Calculated properties

| Formula | Space group | Case | Functional | Remark | Result | experiment |
|---|---|---|---|---|---|---|
| HgCN2 (mercury(II) cyanamide) | P21/c | pressure: 8 GPa | rev-vdW-DF2 | - | calculated minimum direct energy gap 1.816 eV | - |
| GaAl2N3 | P31m | - | PBEsol+D3 | - | calculated minimum direct energy gap 3.401 eV | GaAl2N3 (alloy, P63mc): band gap = 4.87 eV (film, optical transmittance and reflectance) |
| Ba4Cd2BiAsSb2 | Pm | - | AM05 | - | calculated minimum direct energy gap 0.444 eV | - |
| Hf3N4 (hafnium(IV) nitride) | R-3m | (11-20) facet, d_slab = 8.5 Å | HSE03 | - | calculated minimum direct energy gap 1.497 eV | bulk Hf3N4 (cubic (c-Hf3N4), I-43d): band gap = 1.8 eV |
| Lu2SnTe | I-42d | - | HSE06 | - | calculated minimum direct energy gap 0.815 eV; harmonic average of the effective mass of holes over crystal directions 0.512 m_0 | - |
| V2MoO8 | Cmm2 | uniaxial [100] strain of -1.5% | GLLB-SC | - | calculated minimum direct energy gap 2.683 eV | - |
| Na3TeF | Pm-3m | at 4 GPa | GW (G0W0 from LDA) | - | calculated minimum direct energy gap 4.670 eV | - |
| YIn4P5 | I-4m2 | - | r²SCAN | - | calculated minimum direct energy gap 1.218 eV | - |
| HP1-silicon disulfide | P21/c | - | r2SCAN+rVV10 | - | calculated minimum direct energy gap 3.782 eV | - |
| AgLi2PS4 | I-42m | +4.5% shear strain between [100] and [001] | HSE06 | - | calculated minimum direct energy gap 3.782 eV; energy relative to the unstrained structure 2.484 meV per atom; shear stress τ 0.887 GPa | - |
| ordered AlP0.5As0.5 | - | slab model of the (110) surface, about 8 Å thick, with nitrogen in place of the outermost arsenic | HISS+SOC | - | calculated minimum direct energy gap 2.322 eV | - |
| HgInGaTe4 | I-4 | - | HSE06 | - | calculated minimum direct energy gap 1.379 eV; harmonic average of the effective mass of holes over crystal directions 0.230 m_0 | - |
| HfSn2PtS8 | C2/m | - | vdW-DF-cx | - | calculated minimum direct energy gap 0.779 eV | - |
| PtTeCl2 | P21/m | - | GW (G0W0 from PBE) | - | calculated minimum direct energy gap 2.551 eV | - |
| Ga2AlB2N5 | R3m | - | SCAN | - | calculated minimum direct energy gap 3.670 eV | - |
| ordered AlP0.75Sb0.25 | R3m | uniaxial [0001] strain of +2.4%, laterally clamped | HSE06 | - | calculated minimum direct energy gap 1.297 eV | - |
| rock-salt BaO | Fm-3m | - | LDA | - | calculated minimum direct energy gap 1.661 eV | smallest direct gap = 3.98 eV (NaCl type, single crystal, 2 K, direct gap at X point) |
| ordered In0.6Al0.4Sb | R3m | - | WC | doubtful: the gap is so narrow that the bands may be crossed or inverted | calculated minimum direct energy gap 0.121 eV | - |
| Na3GaI4 | I4/mmm | uniaxial [110] strain of +3%, laterally clamped | PBEsol | - | calculated minimum direct energy gap 1.938 eV | - |
| ZrHf2SSe5 | P3m1 | - | HSE06 | - | calculated minimum direct energy gap 1.742 eV | - |
| InGa5Sb6 | P-4m2 | - | HSE06 | - | calculated minimum direct energy gap 0.599 eV | - |
| ordered BaS0.25Se0.75 | Cmmm | - | TM | - | calculated minimum direct energy gap 1.980 eV | - |
| wurtzite BeO | P63mc | +6.75% shear strain between [1-100] and [11-20] | HSE06 | - | calculated minimum direct energy gap 9.371 eV | unstrained BeO (P63mc): band gap = 10.6 eV |
| BaTa2O6 (barium metatantalate) | Pbam | - | LAK | - | calculated minimum direct energy gap 4.358 eV | BaTa2O6 (tetragonal, P4/mbm): band gap = 3.8 eV |
| MgLa2SiO6 | I4/m | - | r²SCAN | - | calculated minimum direct energy gap 4.154 eV | - |
| YTaN2O | P3221 | - | DD-r2SCANH | - | calculated minimum direct energy gap 2.949 eV | YTaN2O (alloy, Pnma): band gap = 2.1 eV (diffuse reflectance) |
| KVCl6 | F-43m | uniaxial [111] strain of +1% | RS-DDH | - | calculated minimum direct energy gap 2.787 eV | - |
| SbSCl (antimony sulfochloride) | C2/m | - | evGW0@PBEsol | - | calculated minimum direct energy gap 2.649 eV | - |
| ordered Cd0.5Hg0.5S | I-42d | - | RS-DDH | - | calculated minimum direct energy gap 1.153 eV | - |
| kesterite CuAgZnSnS4 | - | - | HSE06 | - | calculated minimum direct energy gap 1.143 eV | CuAgZnSnS4 (I-4): band gap = 1.57 eV (film, reflectance) |
| α-sodium monouranate | - | - | r2SCAN+D3(BJ)-ATM | - | calculated minimum direct energy gap 2.167 eV | - |
| Ag2CdSiTe4 | I-42m | - | SCAN+rVV10 | - | calculated minimum direct energy gap 0.486 eV | - |